Calculated properties

Crystal	Symmetry	System	Theory	Remark	Result	expt.
Mn<sub>4</sub>GeS<sub>8</sub>	F222, orthorhombic	-	r2SCAN meta-GGA	-	volume per atom 20.2 Å3/atom	-
LiEuN	P42/mmc	-	r2SCAN meta-GGA	-	maximum magnetic moment on an individual atom 6.57 Bohr magnetons; saturation magnetisation μ_0M_s 1.65 T; absolute spin polarisation at the Fermi level 94 %; energy of the lowest non-ferromagnetic order relative to the ferromagnetic state 25 meV per magnetic atom	-
PbTa<sub>2</sub>V<sub>2</sub>O<sub>11</sub>	R-3m, rhombohedral	-	r2SCAN meta-GGA	-	optical permittivity ε<sub>opt</sub> 4.50; frequency of the softest optical mode at the Brillouin-zone center -60 cm⁻¹; frequency of the highest optical mode at the Γ point (LO–TO splitting included) 1056 cm⁻¹	-
Bi<sub>2</sub>O<sub>3</sub>	R32, rhombohedral	-	r2SCAN meta-GGA	-	E<sub>f</sub> -1.10 eV atom⁻¹	Bi2O3 (monoclinic, P21/c): formation enthalpy = -574 kJ/mol (298 K)
Ba3Mg2Au2Te2	R-3m	-	r2SCAN+rVV10	-	minimum principal-axis plasma energy ħω_p,min 0.17 eV; solar absorptivity of a planar surface 56 %	-
orthorhombic TiNiSi	Pnma	-	GGA-PBE	-	shear modulus G 104 GPa; modulus of elasticity in tension 261 GPa	-
otavite (CdCO<sub>3</sub>)	-	-	GGA-PBE	-	volume per atom 12.0 Å3/atom	volume = 11.39 Å³/atom (diffraction)
triclinic Mg<sub>2</sub>B<sub>2</sub>O<sub>5</sub>	-	-	r2SCAN meta-GGA	-	m*<sub>DOS</sub>,e 0.49 m_0; electron effective mass in the lightest direction 0.38 m_0; maximum directional electron effective mass 0.60 m_0; energy of the next band above the CBM at the same k-point, relative to the CBM 1.39 eV; m*<sub>DOS</sub>,h 9.41 m_0; effective hole mass m<sub>h</sub>* along the direction of smallest mass 3.21 m_0	-
Zn<sub>2</sub>TiSnO<sub>6</sub>	R3, rhombohedral	-	HSE06 hybrid DFT	-	theoretical smallest direct band-gap energy E<sub>g</sub>,dir 4.69 eV	-
V<sub>2</sub>PAsS<sub>6</sub>	Cm, monoclinic	nanosheet, 1 layer	PBE+D3(BJ)	-	cleavage energy 0.39 J m-2	-
hcp Pd	-	(10-10) surface, 4.7 Å film	PW91	doubtful: it includes the strain energy of another functional's geometry	E<sub>surf</sub> 1.30 J m-2	Pd (fcc, Fm-3m): mean surface energy = 2.1 J/m²
La3CuCl3	Pm-3m	-	GGA-PBEsol	-	ρ(300 K) 122.5 μΩ·cm	-
ordered PtGe<sub>0.5</sub>Si<sub>0.5</sub>	P4mm, tetragonal	-	GGA-PBEsol	without LO-TO splitting	highest phonon wavenumber at q = 0 (without LO–TO splitting) 332 cm⁻¹	-
BaAlBO<sub>4</sub>	F-43m, cubic	-	r2SCAN meta-GGA	-	E<sub>f</sub> -3.06 eV atom⁻¹	-
ThTe2I2	C2/m	sheet, 3 layers	rVV10	-	cleavage energy 0.31 J m-2	-
PaRhSn	F-43m, cubic	-	PBEsol, quasi-harmonic to first order	-	α<sub>L</sub> (directional mean, 300 K, PBEsol) 9.1 ppm/°C; average α<sub>L</sub> (PBEsol, 300–1000 K) 9.4 ppm/°C; GGA-PBEsol mean Grüneisen coefficient at room temperature 2.07; isochoric thermal pressure coefficient at room temperature calculated with the PBEsol functional 3.69 MPa/K	-